{"formula": "TlBaVO4", "sg": "Pnma", "case": "(001) surface, ending in Ba over 2 O, from the bulk band edges", "xc": "DFT-HSE06", "surface electron affinity χ [eV]": 0.51}
{"formula": "CaAg2SiS4", "sg": "I222", "xc": "DFT-r2SCAN", "ω_LO,max [cm-1]": 534}
{"formula": "tetragonal Al5 Co1 Ta1", "sg": "P4/mmm", "xc": "EAM (force field)", "remark": "doubtful: it relaxed to a cell whose proportions differ from the given one's by over 8%; without LO-TO splitting", "top zone-centre optical mode [cm-1]": 307}
{"formula": "L12 Pt₃In", "case": "-0.8% uniaxial strain along [110]", "experiment": "unstrained Pt3In (Pm-3m): volume 15.86 Å³/atom (diffraction)", "xc": "OFR2", "cell volume per atom [A^3/atom]": 16.0}
{"formula": "Im-3m Nb(110)/P2/c MgWO₄(010) stack", "xc": "r2SCAN+rVV10 with HSE06 band edges", "remark": "this method failed a lab check: a barrier's change between two metals on one substrate", "n-type SBH [eV]": 0.46, "p-type SBH [eV]": 4.36}
{"formula": "tetragonal N5 Nb4", "sg": "I4/m", "xc": "DFT-r2SCAN", "average DOS within approximately ±0.2 eV of the Fermi level [states/eV per atom]": 0.203}
{"formula": "Ba2YZrO6", "sg": "C2/m", "case": "neutral O vacancy (4-fold site), 30-atom cell", "xc": "DFT-r2SCAN", "average outward breathing displacement of the defect's nearest neighbours [Å]": 0.150, "greatest distance moved by any host atom [Å]": 0.636}
{"formula": "rhombohedral Ca1 N2 Sn1", "sg": "R-3m", "case": "(11-20) surface, 13.2 Å film", "xc": "vdW-DF3-opt2", "remark": "doubtful: it includes the strain energy of another functional's geometry", "surface energy [J/m²]": 1.85}
{"formula": "monoclinic As1 Cl4 Sb3 Te4", "sg": "Cm", "xc": "rVV10", "theoretical density [g/cc]": 4.795, "⟨d_NN⟩ [Å]": 2.850, "cell length a [Å]": 12.64, "b-axis length [Å]": 8.356, "length of lattice vector c [Å]": 9.409, "angle β between the conventional lattice vectors a and c [degrees]": 130.4}
{"formula": "hexagonal Ge1 Mn1 Sc1", "sg": "P-62m", "case": "dilute limit of As doping", "xc": "DFT-r2SCAN", "remark": "it replaces Ge", "heat of solution ΔH_sol at the solubility limit [eV]": 0.43, "volume change of the host lattice [Å³ per solute atom]": -1.7}
{"formula": "triclinic B3 K1 O6 Zn1", "sg": "P-1", "case": "at 300 K", "xc": "DFT-r2SCAN", "median heat-carrier speed in the least thermally conductive direction [km s⁻¹]": 1.6}
{"formula": "cubic Mg1 O1 Y3", "sg": "Pm-3m", "xc": "vdW-DF3-opt2", "lowest zone-center optical phonon frequency (negative if imaginary) [cm-1]": 125.3}
{"formula": "orthorhombic Ga1 Rh1 S3", "sg": "Pnma", "xc": "r2SCAN + spin-orbit coupling", "σ/τ at zero doping and T = 900 K [×10¹⁸ per Ω m s]": 0.00043}
{"formula": "monolayer HfSe₂/1T-TaSe₂ interface", "xc": "r2SCAN+rVV10 with HSE06 band edges", "remark": "this method failed a lab check: a barrier's change between two contacts, against spectra", "n-type SBH [eV]": 0.321, "p-type SBH [eV]": 0.815}
{"formula": "tetragonal Au2 Rh1 Sc1", "sg": "P4/mmm", "case": "(001) surface, outermost layer a half-occupied layer of Au, subsurface ScRh", "xc": "DFT-r2SCAN", "surface energy [J/m²]": 1.68}
{"formula": "MgZnAsH", "sg": "R-3m", "xc": "DFT-PBEsol", "cell volume per atom [A^3/atom]": 15.2}
{"formula": "MgV3O4F4", "sg": "Pm", "xc": "r2SCAN+U", "EFG V_zz (Mg) [×10²¹ V/m²]": 0.87, "quadrupole asymmetry parameter for magnesium": 0.16, "Mg quadrupolar coupling constant C_Q (absolute value) [MHz]": 4.21, "Mg NQR frequency ν_NQR (highest line) [MHz]": 1.26}
{"formula": "rhombohedral Re1 V1 Zr2", "sg": "R-3m", "xc": "v2-sregTM", "average DOS within approximately ±0.4 eV of the Fermi level [states/eV per atom]": 0.779, "largest local magnetic moment (spin contribution) [μB]": 2.047}
{"formula": "tetragonal Be1 Cu2 Si1 Te4", "sg": "I-42m", "xc": "r2SCAN+rVV10 and r2SCAN", "single-crystal elastic constant C11 [GPa]": 88.9, "single-crystal elastic constant C12 [GPa]": 48.5, "single-crystal elastic constant C13 [GPa]": 48.3, "single-crystal elastic constant C33 [GPa]": 92.0, "single-crystal elastic constant C44 [GPa]": 41.9, "single-crystal elastic constant C66 [GPa]": 41.5}
{"formula": "wolframite-type scandium tantalate", "sg": "P2/c", "case": "-2.4% uniaxial strain along [010]", "xc": "vdW-DF-C09", "calculated VBM–CBM gap [eV]": 3.99}
{"formula": "F-43m GaSb(111)A on P63/mmc MoSe2(0001)", "xc": "r2SCAN+rVV10 with HSE06 band edges", "valence band offset (GaSb relative to MoSe₂) [eV]": 1.14, "conduction band offset (GaSb relative to MoSe₂) [eV]": 0.35}
{"formula": "tetragonal Al4 In1 Sr2 Zn3", "sg": "P-4m2", "xc": "DFT-r2SCAN", "CIELAB lightness L*": 80, "color coordinate a*": 3, "CIELAB b*": -1, "C* value in CIELAB color space": 3}
{"formula": "trigonal ordered Rb₁.₅Na₀.₅MnO₄", "sg": "P-3m1", "xc": "r2SCAN+U", "average electron effective mass [m0]": 4.80}
{"formula": "La2Au3ZnGa4", "sg": "P-4m2", "case": "Al substituting for Ga (site 1 of 3), 1 in 16", "xc": "SOGGA", "remark": "doubtful: it includes the strain energy of another functional's geometry", "substitution energy [eV]": -0.15}